Simulation summary

alpha-Co<sub>2</sub>Si, compare: mixture; DFT-PBEsol; V<sub>0</sub> (PBEsol): 10.25 Å^3/atom; PBEsol formation enthalpy ΔH<sub>f</sub> at 0 K: -0.536 eV atom⁻¹; highest PBEsol on-site magnetic moment: 0.29 μB; vs measured: volume = 10.89 Å³/atom (diffraction), formation enthalpy = -115 kJ/mol (298 K)